{"formula": "Co2RhTa", "sg": "P4/mmm, No. 123", "xc": "SevenNet-l3i5 (machine-learned potential)", "shear modulus (VRH average) [GPa]": 58.92, "Young's modulus E in the Hill approximation [GPa]": 162.1, "elastic stiffness coefficient c11 [GPa]": 311.3, "elastic stiffness coefficient c12 [GPa]": 183.1, "elastic stiffness coefficient c13 [GPa]": 183.3, "elastic stiffness coefficient c33 [GPa]": 250.3}
{"formula": "CHfNTi", "sg": "P4/mmm, No. 123", "xc": "SevenNet-0 (machine-learned potential)", "shear modulus (VRH average) [GPa]": 144.9, "Young's modulus E in the Hill approximation [GPa]": 368.8, "elastic stiffness coefficient c11 [GPa]": 511.9, "elastic stiffness coefficient c12 [GPa]": 276.5, "elastic stiffness coefficient c13 [GPa]": 101.2, "elastic stiffness coefficient c33 [GPa]": 483.9}
{"formula": "CdSSeZn", "sg": "R3m, No. 160", "xc": "DFT (LDA)", "shear modulus (VRH average) [GPa]": 23.44, "Young's modulus E in the Hill approximation [GPa]": 63.22, "elastic stiffness coefficient c11 [GPa]": 105.8, "elastic stiffness coefficient c12 [GPa]": 52.24, "elastic stiffness coefficient c13 [GPa]": 47.71}
{"formula": "zinc blende cadmium monosulfide", "sg": "F-43m, No. 216", "xc": "DFT (PBEsol)", "shear modulus (VRH average) [GPa]": 17.50, "Young's modulus E in the Hill approximation [GPa]": 47.91, "elastic stiffness coefficient c11 [GPa]": 73.89, "elastic stiffness coefficient c12 [GPa]": 54.64, "elastic stiffness coefficient c44 [GPa]": 26.08, "lab value": "CdS (hexagonal, P63mc): shear modulus = 15 GPa (293 K, polycrystal average from single-crystal data), Young's modulus = 42 GPa (polycrystal, 293 K)"}
{"formula": "L12 Pd3Sn", "sg": "Pm-3m, No. 221", "xc": "DFT (PBEsol)", "shear modulus (VRH average) [GPa]": 67.55, "Young's modulus E in the Hill approximation [GPa]": 180.0, "elastic stiffness coefficient c11 [GPa]": 246.1, "elastic stiffness coefficient c12 [GPa]": 145.8, "elastic stiffness coefficient c44 [GPa]": 82.45, "Poisson's ratio (Voigt–Reuss–Hill average)": 0.333}
{"formula": "N4RuZr3", "sg": "I4/mmm, No. 139", "xc": "MACE-MPA-0 (machine-learned potential)", "shear modulus (VRH average) [GPa]": 94.76, "Young's modulus E in the Hill approximation [GPa]": 249.5, "elastic stiffness coefficient c11 [GPa]": 376.1, "elastic stiffness coefficient c12 [GPa]": 150.4, "elastic stiffness coefficient c13 [GPa]": 149.4, "elastic stiffness coefficient c33 [GPa]": 389.7}
{"formula": "MgO5Zn4", "sg": "P63mc, No. 186", "xc": "rigid-ion Morse (force field)", "shear modulus (VRH average) [GPa]": 37.27, "Young's modulus E in the Hill approximation [GPa]": 102.9, "total energy with respect to the P3m1 configuration with 20% unlike-atom pairs [meV atom⁻¹]": -0.003, "Poisson's ratio (Voigt–Reuss–Hill average)": 0.381, "isotropic aggregate VP [km/s]": 6.105, "polycrystalline shear wave velocity [km/s]": 2.681}
{"formula": "wurtzite InP", "sg": "P63mc", "xc": "PET-OMAD-S (machine-learned potential)", "shear modulus (VRH average) [GPa]": 30.12, "Young's modulus E in the Hill approximation [GPa]": 78.01, "elastic stiffness coefficient c11 [GPa]": 106.1, "elastic stiffness coefficient c12 [GPa]": 47.44, "elastic stiffness coefficient c13 [GPa]": 36.36, "elastic stiffness coefficient c33 [GPa]": 118.1, "lab value": "InP (F-43m): shear modulus = 33 GPa, Young's modulus = 95 GPa (polycrystal)"}
{"formula": "ClO3Rb", "sg": "R3m, No. 160", "xc": "DFT (PBEsol)", "shear modulus (VRH average) [GPa]": 9.75, "Young's modulus E in the Hill approximation [GPa]": 24.43, "elastic stiffness coefficient c11 [GPa]": 38.89, "elastic stiffness coefficient c12 [GPa]": 12.95, "elastic stiffness coefficient c13 [GPa]": 12.11}
{"formula": "zinc blende ZnS", "sg": "F-43m, No. 216", "xc": "DFT (PBEsol)", "shear modulus (VRH average) [GPa]": 34.53, "Young's modulus E in the Hill approximation [GPa]": 90.45, "elastic stiffness coefficient c11 [GPa]": 106.8, "elastic stiffness coefficient c12 [GPa]": 65.44, "elastic stiffness coefficient c44 [GPa]": 48.65, "Poisson's ratio (Voigt–Reuss–Hill average)": 0.310, "lab value": "shear modulus = 30.9 GPa (isotropic average of measured elastic constants), Young's modulus = 74.5 GPa (Cleartran grade), C11 = 98.1 GPa (zinc blende), C12 = 65.3 GPa (single crystal, 300 K), C44 = 43.6 GPa (cubic, single crystal), Poisson's ratio = 0.31 (sphalerite)"}
{"formula": "Bi2Ni2ScY", "sg": "P-4m2, No. 115", "xc": "PET-OMAD-S (machine-learned potential)", "shear modulus (VRH average) [GPa]": 54.21, "Young's modulus E in the Hill approximation [GPa]": 134.8, "highest zone-center phonon frequency of the computed cell [cm^-1]": 213.0, "formation energy referenced to the F-43m phases of YNiBi and ScNiBi [meV atom⁻¹]": 13.72, "Poisson's ratio (Voigt–Reuss–Hill average)": 0.243, "isotropic aggregate VP [km/s]": 4.225}
{"formula": "HfN4Nb3", "sg": "Imm2, No. 44", "xc": "PET-OMat-S (machine-learned potential)", "shear modulus (VRH average) [GPa]": 159.7, "Young's modulus E in the Hill approximation [GPa]": 408.1, "Poisson's ratio (Voigt–Reuss–Hill average)": 0.278, "isotropic aggregate VP [km/s]": 7.350, "polycrystalline shear wave velocity [km/s]": 4.079, "θD from the mean sound velocity [K]": 606.4}
{"formula": "MgSe2Zn", "sg": "R-3m, No. 166", "xc": "DFT (PBEsol)", "shear modulus (VRH average) [GPa]": 35.14, "Young's modulus E in the Hill approximation [GPa]": 90.82, "elastic stiffness coefficient c11 [GPa]": 124.0, "elastic stiffness coefficient c12 [GPa]": 51.84, "elastic stiffness coefficient c13 [GPa]": 42.92}
{"formula": "CsI4Rb3", "sg": "Pm-3m, No. 221", "xc": "PET-OMAD-S (machine-learned potential)", "shear modulus (VRH average) [GPa]": 4.45, "Young's modulus E in the Hill approximation [GPa]": 11.50, "highest zone-center phonon frequency of the computed cell [cm^-1]": 78.59, "formation energy referenced to the Fm-3m phases of RbI and CsI [meV atom⁻¹]": 5.795, "Poisson's ratio (Voigt–Reuss–Hill average)": 0.292, "isotropic aggregate VP [km/s]": 2.027}
{"formula": "Na4BrF3", "sg": "Pm-3m", "xc": "DFT (PBEsol)", "shear modulus (VRH average) [GPa]": 20.35, "Young's modulus E in the Hill approximation [GPa]": 50.76, "highest zone-center phonon frequency of the computed cell [cm^-1]": 359.1, "Poisson's ratio (Voigt–Reuss–Hill average)": 0.247, "isotropic aggregate VP [km/s]": 4.648, "polycrystalline shear wave velocity [km/s]": 2.694}
{"formula": "cubic trisodium antimonide", "sg": "Fm-3m, No. 225", "xc": "DFT (PBEsol)", "shear modulus (VRH average) [GPa]": 11.90, "Young's modulus E in the Hill approximation [GPa]": 30.44, "elastic stiffness coefficient c11 [GPa]": 27.15, "elastic stiffness coefficient c12 [GPa]": 20.84, "elastic stiffness coefficient c44 [GPa]": 26.41}
{"formula": "AlAsBN", "sg": "R3m, No. 160", "case": "-1% strain applied along the [0001] axis", "xc": "DFT (PBEsol)", "shear modulus (VRH average) [GPa]": 104.5, "Young's modulus E in the Hill approximation [GPa]": 256.6, "elastic stiffness coefficient c11 [GPa]": 340.6, "elastic stiffness coefficient c12 [GPa]": 73.36, "elastic stiffness coefficient c13 [GPa]": 56.20}
{"formula": "CsCl-type CoGa", "xc": "MACE-MPA-0 (machine-learned potential)", "shear modulus (VRH average) [GPa]": 76.39, "Young's modulus E in the Hill approximation [GPa]": 200.5, "elastic stiffness coefficient c11 [GPa]": 241.3, "elastic stiffness coefficient c12 [GPa]": 146.1, "elastic stiffness coefficient c44 [GPa]": 104.9, "Poisson's ratio (Voigt–Reuss–Hill average)": 0.312}
{"formula": "HgMgTe3Zn", "sg": "Imm2, No. 44", "xc": "PET-OMAD-S (machine-learned potential)", "shear modulus (VRH average) [GPa]": 13.82, "Young's modulus E in the Hill approximation [GPa]": 37.23, "highest zone-center phonon frequency of the computed cell [cm^-1]": 268.1, "Poisson's ratio (Voigt–Reuss–Hill average)": 0.347, "isotropic aggregate VP [km/s]": 3.181, "polycrystalline shear wave velocity [km/s]": 1.538}
{"formula": "A15 GeMo3", "sg": "Pm-3n, No. 223", "xc": "PET-OMAD-S (machine-learned potential)", "shear modulus (VRH average) [GPa]": 121.6, "Young's modulus E in the Hill approximation [GPa]": 310.9, "elastic stiffness coefficient c11 [GPa]": 451.5, "elastic stiffness coefficient c12 [GPa]": 124.6, "elastic stiffness coefficient c44 [GPa]": 99.62, "Poisson's ratio (Voigt–Reuss–Hill average)": 0.278}
{"formula": "CdMg2", "sg": "Cmcm, No. 63", "xc": "PET-OMAD-S (machine-learned potential)", "shear modulus (VRH average) [GPa]": 17.33, "Young's modulus E in the Hill approximation [GPa]": 45.77, "highest zone-center phonon frequency of the computed cell [cm^-1]": 245.9, "mixing enthalpy (reference states: Cd and Mg, both in space group P63/mmc) [meV atom⁻¹]": -91.53, "Poisson's ratio (Voigt–Reuss–Hill average)": 0.321, "isotropic aggregate VP [km/s]": 3.923}
{"formula": "AsIn3P2", "sg": "I-4m2, No. 119", "xc": "DFT (PBEsol)", "shear modulus (VRH average) [GPa]": 30.32, "Young's modulus E in the Hill approximation [GPa]": 78.32, "elastic stiffness coefficient c11 [GPa]": 109.9, "elastic stiffness coefficient c12 [GPa]": 28.55, "elastic stiffness coefficient c13 [GPa]": 49.48}
{"formula": "N3Ta2V", "sg": "P-6m2, No. 187", "xc": "DFT (r2SCAN)", "shear modulus (VRH average) [GPa]": 253.7, "Young's modulus E in the Hill approximation [GPa]": 612.8, "elastic stiffness coefficient c11 [GPa]": 658.4, "elastic stiffness coefficient c12 [GPa]": 198.0, "elastic stiffness coefficient c13 [GPa]": 141.5, "elastic stiffness coefficient c33 [GPa]": 881.7}
{"formula": "Al3P2N", "sg": "Cmc21", "xc": "PET-OMAD-S (machine-learned potential)", "shear modulus (VRH average) [GPa]": 52.94, "Young's modulus E in the Hill approximation [GPa]": 136.9, "highest zone-center phonon frequency of the computed cell [cm^-1]": 623.6, "formation energy referenced to the P63mc phases of AlN and AlP [meV atom⁻¹]": 95.23, "Poisson's ratio (Voigt–Reuss–Hill average)": 0.293, "Vickers hardness (empirical model) [GPa]": 7.994}
{"formula": "Al2NP", "sg": "R3m", "xc": "DFT (PBEsol)", "shear modulus (VRH average) [GPa]": 53.83, "Young's modulus E in the Hill approximation [GPa]": 139.3, "elastic stiffness coefficient c11 [GPa]": 180.3, "elastic stiffness coefficient c12 [GPa]": 63.34, "elastic stiffness coefficient c13 [GPa]": 68.59, "elastic stiffness coefficient c33 [GPa]": 272.0}
{"formula": "InAl3As4", "sg": "R3m", "xc": "PET-OMAD-S (machine-learned potential)", "shear modulus (VRH average) [GPa]": 31.70, "Young's modulus E in the Hill approximation [GPa]": 81.52, "elastic stiffness coefficient c11 [GPa]": 111.6, "elastic stiffness coefficient c12 [GPa]": 42.49, "elastic stiffness coefficient c13 [GPa]": 34.85, "elastic stiffness coefficient c33 [GPa]": 123.2}
{"formula": "BiCu3Mn3Sb2", "sg": "P3m1, No. 156", "xc": "SevenNet-0 (machine-learned potential)", "shear modulus (VRH average) [GPa]": 16.86, "Young's modulus E in the Hill approximation [GPa]": 46.99, "elastic stiffness coefficient c11 [GPa]": 99.25, "elastic stiffness coefficient c12 [GPa]": 63.51, "elastic stiffness coefficient c13 [GPa]": 60.41, "elastic stiffness coefficient c33 [GPa]": 93.83}
{"formula": "AlGaInN3", "sg": "P3m1, No. 156", "xc": "DFT (PBEsol)", "shear modulus (VRH average) [GPa]": 81.97, "Young's modulus E in the Hill approximation [GPa]": 211.7, "elastic stiffness coefficient c11 [GPa]": 298.8, "elastic stiffness coefficient c12 [GPa]": 106.8, "elastic stiffness coefficient c13 [GPa]": 88.01}
{"formula": "Co6TaTi", "sg": "P-6m2, No. 187", "xc": "EAM (force field)", "shear modulus (VRH average) [GPa]": 62.67, "Young's modulus E in the Hill approximation [GPa]": 169.0, "elastic stiffness coefficient c11 [GPa]": 276.9, "elastic stiffness coefficient c12 [GPa]": 159.2, "elastic stiffness coefficient c13 [GPa]": 125.5, "elastic stiffness coefficient c33 [GPa]": 296.6}
{"formula": "AsIn2P", "sg": "I-42d, No. 122", "xc": "DFT (LDA)", "shear modulus (VRH average) [GPa]": 30.66, "Young's modulus E in the Hill approximation [GPa]": 79.57, "elastic stiffness coefficient c11 [GPa]": 92.02, "elastic stiffness coefficient c12 [GPa]": 52.16, "elastic stiffness coefficient c13 [GPa]": 52.35, "elastic stiffness coefficient c33 [GPa]": 91.81}
{"formula": "Ni3Pt2Ru3", "sg": "P4mm, No. 99", "xc": "PET-OMat-S (machine-learned potential)", "shear modulus (VRH average) [GPa]": 122.4, "Young's modulus E in the Hill approximation [GPa]": 313.6, "elastic stiffness coefficient c11 [GPa]": 375.0, "elastic stiffness coefficient c12 [GPa]": 173.0, "elastic stiffness coefficient c13 [GPa]": 183.3, "elastic stiffness coefficient c33 [GPa]": 323.6}
{"formula": "Al4As3P", "sg": "R3m, No. 160", "xc": "GFN1-xTB (tight binding)", "shear modulus (VRH average) [GPa]": 30.14, "Young's modulus E in the Hill approximation [GPa]": 78.75, "elastic stiffness coefficient c11 [GPa]": 115.8, "elastic stiffness coefficient c12 [GPa]": 47.81, "elastic stiffness coefficient c13 [GPa]": 39.86, "elastic stiffness coefficient c33 [GPa]": 123.8}